Q: What does optB88-vdW give for In2SrAs2 in P6_3/mmc?
A: The unit-cell parameter a is 4.288 angstrom and the lattice parameter c is 18.197 angstrom.
Experimentally, it has a = 4.222, c = 18.11 Å (hexagonal EuIn2P2 type, single crystal, 200 K, single-crystal X-ray diffraction).

Task: estimate the r2SCAN+D3(BJ) result for rhombohedral sulfur.
Answer: frequency of the lowest Γ-point optical mode (negative values denote imaginary frequencies) 91.31 cm-1

Task: estimate the GGA-PBEsol result for PbCaAgLiBr6 in R3.
Answer: orientationally averaged electronic relative permittivity εr,∞ 4.374, n∞ (orientational average) 2.091 and optical birefringence (extraordinary minus ordinary) -0.015

Task: estimate the LDA result for Pb2Co2Ca in I4/mmm (remark: doubtful: it includes the strain energy of another functional's geometry).
Answer: E_form 0.06 eV per atom

Task: estimate the r²SCAN result for YNbGe in P4/nmm.
Answer: frequency of the lowest Γ-point optical mode (negative values denote imaginary frequencies) 111.1 cm-1

Task: estimate the r²SCAN result for In3AsO7 in C222_1.
Answer: Vzz at the As nucleus 5.59 ×10²¹ V/m², EFG asymmetry parameter η at the As site 0.00, As quadrupolar coupling constant CQ (absolute value) 42.0 MHz and highest As NQR frequency 21.0 MHz

Q: What does r2SCAN+rVV10 give for HfTiTe4 in P2/m (at 4.5 GPa)?
A: The calculated band gap is 0.00 eV.

Task: estimate the r²SCAN result for AgPd3Mg in C2/c.
Answer: imaginary part of the interband dielectric function at 0.5 eV 42, imaginary part of the interband dielectric function at 0.75 eV 27, imaginary part of the interband dielectric function at 1 eV 24, imaginary part of the interband dielectric function at 1.25 eV 24, imaginary part of the interband dielectric function at 1.5 eV 21 and imaginary part of the interband dielectric function at 2 eV 17

Q: What does r2SCAN+rVV10 give for MgSc4 in I4/mmm?
A: The mean atomic volume is 24.5 Å3/atom.

Task: estimate the r2SCAN+rVV10 and r2SCAN result for ZnSrBaP2 in Cmc2_1.
Answer: wavenumber of the most intense infrared band 228 cm-1, integrated intensity of the strongest infrared absorption band 780 km/mol, sum of infrared (IR) band intensities 2430 km/mol and highest infrared-active longitudinal optical mode frequency 298 cm-1

Q: What does r²SCAN give for RhYbGe in Pnma?
A: The Vzz at the Rh nucleus is 3.28 ×10²¹ V/m², the EFG asymmetry parameter η at the Rh site is 0.90, the Vzz at the Ge nucleus is 4.56 ×10²¹ V/m², the EFG asymmetry parameter η at the Ge site is 0.04, the Ge quadrupolar coupling constant CQ (absolute value) is 21.6 MHz and the highest Ge NQR frequency is 3.60 MHz.

Q: What does MACE-MPA-0 (machine-learned potential) give for silver(III) oxide in Fdd2 (-3% equibiaxial strain in (100))?
A: The frequency of the lowest Γ-point optical mode (negative values denote imaginary frequencies) is 77.26 cm-1.